First-principles data

hybrid DFT (HSE06) gives MnBr2 in P-3m1, No. 164 a calculated band gap of 4.7 eV. As measured, MnBr2 (P-3m1) has a band gap of 5.1 eV (film, 2 layers, 1.7 K, scanning tunnelling spectroscopy).

hybrid DFT (HSE06) gives K2Pu2F7 in Cmmm, No. 65 a calculated band gap of 0.0 eV.

revTPSS gives Nb5Ge in Cmmm, No. 65 a calculated band gap of 0.0 eV.

r²SCAN+rVV10 gives La6GeS5 in C2/m, No. 12 a calculated band gap of 0.0 eV.

DFT (r2SCAN) predicts that Cs2NaWF6 in Fm-3m has a calculated band gap of 0.0 eV.

DFT (r2SCAN) predicts that LaCu2Zn2 in I4/mmm, No. 139 (+3% (110) biaxial strain, out-of-plane dimension fixed) has a calculated band gap of 0.0 eV.

hybrid DFT (HSE06) predicts that Ta4TiNbFe2 in P4/mmm, No. 123 has a calculated band gap of 0.0 eV.

DFT (r2SCAN) gives In2Ga3P3As2 in R3m, No. 160 a calculated band gap of 0.6 eV.

hybrid DFT (HSE06) gives a substitutionally disordered alloy of Mg(VxAl1−x)2O4 (x = 0.875) in I4_1/a, No. 88 a calculated band gap of 2.8 eV.

hybrid DFT (HSE06) predicts that Ba2Li2STeF2 in P4mm, No. 99 has a calculated band gap of 3.5 eV.

DFT (r2SCAN) predicts that Na2MnSe2 in Ibam has a calculated band gap of 2.5 eV.

hybrid DFT (HSE06) gives K2Ca2Si2O7 in C2/m, No. 12 a calculated band gap of 5.2 eV.

hybrid DFT (HSE06) gives Cs2LiGeCl5 in Cmc2_1, No. 36 a calculated band gap of 3.8 eV.

hybrid DFT (HSE06) gives InGa2Sb3 in C2/m, No. 12 a calculated band gap of 0.4 eV.

vdW-DF2 predicts that MnCo in Cmcm has a calculated band gap of 0.0 eV.

hybrid DFT (HSE06) gives Cs3F2Br in P-3m1, No. 164 (-4.5% (10-10) biaxial strain) a calculated band gap of 5.6 eV.

hybrid DFT (HSE06) predicts that Hg2SSe in Pmmn, No. 59 has a calculated band gap of 0.0 eV.

hybrid DFT (HSE06) gives NiRh4Si2 in R-3m, No. 166 a calculated band gap of 0.0 eV.

DD-r²SCANH predicts that Na2SnF6 in P-31m has a calculated band gap of 11.6 eV.

hybrid DFT (HSE06) predicts that Cd3P2O8 in P-1, No. 2 has a calculated band gap of 4.1 eV.

DFT (PBEsol) gives the (110) surface of ErCu2In in Fm-3m (9.2 Å film) a calculated band gap of 0.0 eV.

DFT (r2SCAN) predicts that Sc2BiS in R-3m has a calculated band gap of 0.0 eV.

hybrid DFT (HSE06) predicts that SrCo2AsN in Cmcm, No. 63 has a calculated band gap of 0.0 eV.

hybrid DFT (HSE06) gives RbLu2CuSeS3 in Cmcm, No. 63 a calculated band gap of 1.8 eV.